First-principles data

α-Sn (Fd-3m, cubic), -3% (001) biaxial strain
functional: PBE
density of states within about 0.2 eV of the Fermi energy: 0.084 states/eV per atom
ΔE vs. the undeformed cell: 11.53 meV atom⁻¹
half-trace of the in-plane stress tensor (compression negative): -1.781 GPa

IrAl3 (P63/mmc), -4.5% biaxial strain in the (0001) plane, other dimensions held
functional: RPBE
density of states within about 0.2 eV of the Fermi energy: 0.232 states/eV per atom
ΔE vs. the undeformed cell: 94.55 meV atom⁻¹
half-trace of the in-plane stress tensor (compression negative): -23.81 GPa

FeCo2(0001) slab (P-3m1, trigonal), 12.3 Å thick
functional: PW91
density of states within about 0.2 eV of the Fermi energy: 1.276 states/eV per atom
spin polarisation of the electronic states near the Fermi level: -71.84 %
maximum spin magnetic moment on a single atom: 2.512 μ_B

epsilon-TaN (P-62m, hexagonal), at p = 9 GPa
functional: PBEsol
density of states within about 0.2 eV of the Fermi energy: 0.092 states/eV per atom
unscreened plasma energy averaged over polarisation directions: 3.317 eV
Drude plasma frequency for light polarized in the basal plane: 3.319 eV
Drude ħω_p (c-axis component): 3.313 eV
⟨ρλ⟩ (orientational average): 34.08 10⁻¹⁶ Ω m²
in-plane ρ0 × λ (⊥ c): 33.06 10⁻¹⁶ Ω m²

WMoC (R3m, rhombohedral)
functional: r2SCAN
density of states within about 0.2 eV of the Fermi energy: 0.457 states/eV per atom
average electron speed at the Fermi level: 6.094 10⁵ m/s
Hill shear modulus: 137.4 GPa
Young's modulus (Voigt–Reuss–Hill average): 360.2 GPa
elastic stiffness coefficient c11: 516.9 GPa
elastic stiffness coefficient c12: 184.5 GPa

Al2Cu, (110) surface slab, thickness ≈ 12 Å, In substituted for the outermost Al
functional: PBEsol
density of states within about 0.2 eV of the Fermi energy: 0.336 states/eV per atom

rock-salt LaTe (Fm-3m)
functional: PBEsol
density of states within about 0.2 eV of the Fermi energy: 0.694 states/eV per atom
average electron speed at the Fermi level: 6.364 10⁵ m/s
unscreened plasma energy averaged over polarisation directions: 4.963 eV
⟨ρλ⟩ (orientational average): 13.72 10⁻¹⁶ Ω m²

rutile-type OsO2
functional: PBEsol
remark: doubtful
density of states within about 0.2 eV of the Fermi energy: 0.474 states/eV per atom

PtCuAl (P3m1, trigonal)
functional: RPBE
density of states within about 0.2 eV of the Fermi energy: 0.440 states/eV per atom
average electron speed at the Fermi level: 7.083 10⁵ m/s
unscreened plasma energy averaged over polarisation directions: 7.021 eV
Drude plasma frequency for light polarized in the basal plane: 6.632 eV
Drude ħω_p (c-axis component): 7.742 eV
⟨ρλ⟩ (orientational average): 8.194 10⁻¹⁶ Ω m²

anti-NiAs-type NbN
functional: PBEsol
density of states within about 0.2 eV of the Fermi energy: 0.202 states/eV per atom
average electron speed at the Fermi level: 4.731 10⁵ m/s
Hill shear modulus: 213.3 GPa
Young's modulus (Voigt–Reuss–Hill average): 530.0 GPa
elastic stiffness coefficient c11: 624.1 GPa
elastic stiffness coefficient c12: 224.9 GPa
expt.: NbN (hexagonal epsilon-NbN, P63/mmc): shear modulus 200.5 GPa (ceramic, 300 K, ultrasonic interferometry); NbN (hexagonal): Young's modulus 480 GPa

TiAl4, (100) film, about 11 Å thick ({210} on the underlying cubic axes)
functional: PBEsol
density of states within about 0.2 eV of the Fermi energy: 0.556 states/eV per atom

HfNi2Sb(10-10) slab (P6_3/mmc, hexagonal), 10.8 Å thick
functional: WC
density of states within about 0.2 eV of the Fermi energy: 0.703 states/eV per atom